face-centered cubic Sr: theory against experiment

Shear modulus: expt.: 6.08 GPa | calculated: AM05 6.91 GPa; rev-vdW-DF2 7.2 GPa; BLYP 6.43 GPa; vdW-DF-cx 7.09 GPa; revPBE+D3 6.81 GPa; BEEF-vdW 5.88 GPa; optB86b-vdW 7.2 GPa; PBE+D3 7.15 GPa; vdW-DF2 6.97 GPa; GGA-PBE 6.09 GPa; GGA-PBEsol 6.45 GPa; DFT-LDA 6.89 GPa; HSE 4.6 GPa; r²SCAN 5.87 GPa
Band gap: expt.: 0 eV (a metal, no gap) | calculated: revPBE 0.00 eV; SCAN 0.00 eV; r²SCAN 0.00 eV; TPSS 0.00 eV; r²SCAN+D3(BJ) 0.00 eV; GGA-PBE 0.00 eV; vdW-DF2 0.00 eV; LDA (VWN) 0.00 eV; GGA-PBEsol 0.00 eV; rev-vdW-DF2 0.00 eV; HSE 0.00 eV; sX-LDA 0.00 eV; AM05 0.00 eV; DFT-LDA 0.00 eV
Entropy at 300 K: expt.: 52 J/(mol K) (standard entropy, 298 K) | calculated: PET-OMAD-S (machine-learned potential) 53.64 J/(K mol Sr); GGA-PBEsol 52.88 J/(K mol Sr); DFT-LDA 52.05 J/(K mol Sr); r²SCAN 53.69 J/(K mol Sr)
Longitudinal speed of sound: expt.: 2780 m/s, or 2.78 km/s (293 K) | calculated: optB86b-vdW 2.82 km/s; DFT-LDA 2.89 km/s; r²SCAN 2.62 km/s; GGA-PBE 2.73 km/s; MS2 2.8 km/s; vdW-DF-cx 2.79 km/s; SevenNet-l3i5 (machine-learned potential) 2.679 km/s; GGA-PBEsol 2.82 km/s; revTPSS 2.71 km/s; OFR2 2.74 km/s; AM05 2.77 km/s; LAK 2.7 km/s; BEEF-vdW 2.61 km/s; BLYP 2.72 km/s
Grüneisen parameter at 300 K: expt.: 0.93; 0.9 | calculated: DFT-LDA 0.971; r²SCAN 1.02; GGA-PBEsol 1.033; PET-OMAD-S (machine-learned potential) 1.046
Debye temperature: expt.: 147 K (0 K, calorimetric); 148 K (calorimetric, low temperature) | calculated: HSE06+D3 131 K; optB88-vdW 133 K; DFT-LDA 138 K; LAK 114 K; SevenNet-l3i5 (machine-learned potential) 138.4 K; r²SCAN+D3(BJ) 133.8 K; r²SCAN 112 K; rev-vdW-DF2 131 K; BEEF-vdW 123 K; HSE 116 K; GGA-PBEsol 132 K; GGA-PBE 128 K; revTPSS 128 K; PBE+D3 130 K